Calculated properties

Crystal & Space group & Case & Functional & Result & experiment \\
\hline
CaSnP4O12 & #15 & - & r2SCAN & volume 15 Å³/atom & - \\
Sc3Co2RuSn3 & P-62m & - & r2SCAN & field gradient Vzz (Sn) 16.0 ×10²¹ V/m²; field gradient's asymmetry (Sn) 0.09 & - \\
HfZr3O8 & #1 & at 300 K & r2SCAN & lattice thermal conductivity 8.1 W/(m K); isotopically pure lattice thermal conductivity 8.2 W/(m K); lattice thermal conductivity in 100 nm grains 5.3 W/(m K); lattice thermal diffusivity 2.9 mm²/s; isochoric heat capacity 2.77 MJ/(m³ K); heat capacity weighted anharmonic linewidth percent of frequency 1.8 & - \\
CdPdRh2O6 & #65 & - & r2SCAN & volume 11 Å³/atom & - \\
Cr2O3 & Pbcn & - & r2SCAN+U & calculated band gap 3.0 eV & Cr2O3 (eskolaite, R-3c): band gap 3.5 eV \\
Sc3Si4Bi3 & P63/mmc & - & r2SCAN+rVV10 & density 6.41 g/cm³; energy above competing phases 388 meV/atom; cohesive energy 4.10 eV/atom; states at Fermi level 0.71 per eV per atom & - \\
cinnabar (HgS) & P3221 & - & r2SCAN & band edge's slope at 300 K (valence edge at a fixed lattice) 0.22 meV/K; band edge's zero point shift (valence edge at a fixed lattice) 48 meV; band edge's shift at 300 K (valence edge at a fixed lattice) 98 meV & - \\
hexagonal LiCdBO3 & - & neutral lithium antisite on the cadmium site, 36-atom cell & r2SCAN+rVV10 & net spin moment of the cell 0.932 μB; largest spin moment on one atom 0.083 μB & - \\
1T-PtS2 & P-3m1 & - & HSE06 & calculated least direct gap 1.62 eV; calculated band gap with spin-orbit coupling 1.30 eV; calculated least direct gap with spin-orbit coupling 1.69 eV & band gap 0.95 eV \\
Y2(CN2)NCl & #65 & - & r2SCAN shifted to the HSE06 gap & refractive index at 589 nm (along a) 2.19; refractive index at 589 nm (along b) 2.28; refractive index at 589 nm (along c) 2.13 & - \\
Ba2MnZrTe5 & #36 & - & r2SCAN+rVV10 & shear modulus 17.0 GPa; Young's modulus 43.5 GPa; Poisson ratio 0.28; density 5.71 g/cm³; hydrostatic bulk modulus 32.2 GPa; universal anisotropy index 0.77 & - \\
Ti2AuZn2 & #127 & - & r2SCAN & resistivity times mean free path along worst axis 43.8 ×10⁻¹⁶ Ω m² & - \\
(100)-oriented Be4B surface & #129 & 8.3 Å film & HSE06 & work function 4.9 eV & - \\
(101)-oriented Ba2SnSbO6 surface & #123 & - & r2SCAN+rVV10 & surface energy 0.6 J/m2 & - \\
InPS4 & #82 & on the r2SCAN structure & HSE06 & calculated band gap 3.5 eV & band gap 3.44 eV \\
Ho6Zn23 & Fm-3m & - & r2SCAN & highest mode slope 4.8 cm-1/GPa; highest mode Gruneisen parameter 1.80; least Gruneisen parameter of modes from 50 cm-1 1.5; bulk modulus 87 GPa & - \\